formula; symmetry; system; theory; remark; result; experiment
Ga2SeTe2; Imm2; -; WC; -; computed E_g^dir 0.963 eV; Ga2SeTe2 (defect zincblende, vacancies without long-range order, F-43m): band gap = 1.27 eV (optical transmission and reflectance)
cadmium metastannate; P2_1/m; (010) slab, 6.5 Å thin film; HSEsol; -; surface ionization energy 7.18 eV; -
ZnTlInSnP4; I-4; -; r2SCAN+rVV10; -; conduction-band effective mass 0.06 m₀; -
NbFe2B4; Immm; -; DFT-r2SCAN; -; "ε_1 at 633 nm 6.0; imaginary permittivity ε″ at 633 nm 23"; -
zirconium disulfide; R-3m; -; r2SCAN+rVV10; -; "average Bader charge of Zr 2.19 e; average Bader charge of S -1.10 e"; -
yttrium oxynitrate; Pcca; -; r2SCAN+rVV10; -; "yttrium 4d occupation number per atom 1.2; band center ε_4d − E_VBM of occupied Y states -2.47 eV; nitrogen 2p occupation number per atom 1.8; band center ε_2p − E_VBM of occupied N states -8.25 eV; oxygen 2p occupation number per atom 4.6; band center ε_2p − E_VBM of occupied O states -2.86 eV"; -
Ca2AgAl7; P-4m2; -; DFT-r2SCAN; -; "imaginary part of the interband dielectric function at 3 eV 17; imaginary part of the interband dielectric function at 5 eV 4.2"; -
cobalt distannide; I4/mcm; (211) slab; DFT-r2SCAN; -; γ_surf 0.78 J/m2; -
Hf4NbIr3; I4/mmm; -; DFT-r2SCAN; -; "Hf 5d PDOS at E_F (states/eV/Hf atom) 0.24; Nb 4d PDOS at E_F (states/eV/Nb atom) 1.13; Ir 5d PDOS at E_F (states/eV/Ir atom) 0.27"; -
Ba2LuPO6; Fm-3m; -; DFT-HSE06; -; heat of formation -2.85 eV/atom; -
CaLa8Co2; C2/m; -; DFT-r2SCAN; -; "reflectance at a wavelength of 450 nm 57 %; reflectance at a wavelength of 550 nm 61 %; reflectance at a wavelength of 633 nm 61 %; reflectance at a wavelength of 650 nm 61 %"; -
Mg3Ag4In2; P-3m1; -; DFT-r2SCAN; -; "reflectance at a wavelength of 450 nm 76 %; reflectance at a wavelength of 550 nm 69 %; reflectance at a wavelength of 633 nm 65 %; reflectance at a wavelength of 650 nm 64 %"; -
tetragonal bismuth titanate; -; conduction electrons; r2SCAN + spin-orbit coupling; -; "Seebeck coefficient S at T = 600 K and doping concentration 1e+18 cm⁻³ -522 uV/K; Seebeck coefficient S at T = 600 K and doping concentration 1e+19 cm⁻³ -326 uV/K; Seebeck coefficient S at T = 600 K and doping concentration 1e+20 cm⁻³ -152 uV/K; Seebeck coefficient S at T = 600 K and doping concentration 1e+21 cm⁻³ -82 uV/K"; -
TiIrAl; P-62m; -; DFT-r2SCAN; -; "total solar absorptance of an opaque surface 45 %; fraction of daylight transmitted by a 10-nm-thick film 15 %; spectral width of the hyperbolic regime 0.00 eV; mean imaginary dielectric constant ε₂ due to interband transitions at wavelengths of 800 to 2500 nm 22"; -
Rb2SeF6; P-3m1; -; DFT-r2SCAN; -; "mean Rb Bader volume 24.3 Å3; mean Se Bader volume 9.5 Å3; mean F Bader volume 15.1 Å3"; -
NiRhVS4; Imma; -; r2SCAN + spin-orbit coupling; -; "nickel orbital moment m_orb for S ∥ a 0.058 μ_B; vanadium orbital moment m_orb for S ∥ a -0.030 μ_B; m_orb(Ni) for M ∥ c 0.073 μ_B; m_orb(V) for M ∥ c -0.020 μ_B"; -
MnZr3Se6; R-3; -; DFT-r2SCAN; -; "V_zz(Mn) -3.25 ×10²¹ V/m²; electric field gradient asymmetry η at the manganese nucleus 0.08; magnitude of C_Q(Mn) 25.9 MHz; highest zero-field quadrupole resonance frequency of the Mn nuclei 7.76 MHz; V_zz(Se) 5.57 ×10²¹ V/m²; electric field gradient asymmetry η at the selenium nucleus 0.47"; -
Ti3VAl2N2; P3m1; -; WC; -; mean density of states in a window of roughly ±0.2 eV centred on E_F 0.541 states/eV per atom; -
ZrTiMn; Imma; -; DFT-r2SCAN; metallic, and in good metals electrons carry most of the heat; "K/μ 1.84; longitudinal wave velocity 5.02 km s⁻¹; shear-wave speed c_s 2.82 km s⁻¹; Debye sound velocity v_D 3.13 km s⁻¹; Debye temperature (Θ_D) 354 K; κ_min 0.86 W/m·K"; -
YTi2Al4; I4/mmm; (100) slab, 3.4 Å thin film; DFT-PBEsol; -; vacuum work function 4.48 eV; -
Cs2CdBr2F2; I4/mmm; -; r2SCAN+rVV10; -; heat of formation -2.23 eV/atom; -
germanium disulfide; I-42d; +2% (100) biaxial strain; DFT-PBEsol; doubtful; hole effective mass (harmonic mean over directions) 0.592 m₀; -
SrAg2SnS4; I222; -; r2SCAN+rVV10; -; bulk modulus B_0 47 GPa; -
Rb3MnH5; I4/mcm; (110) slab, terminated by half a layer of Rb2H2, with Rb beneath; DFT-r2SCAN; -; computed E_g(surface) 2.82 eV; -